First-principles data

G₀W₀@r2SCAN predicts that NaGe3P3 (Pmc21) (on the r2SCAN structure) has a calculated band gap of 2.05 eV. Experiment gives it a band gap of 2.06 eV (powder, diffuse reflectance).
optPBE-vdW gives a free-standing 2D crystal of ordered Hf₀.₈Zr₀.₂Se₂ a calculated band gap of 0.70 eV.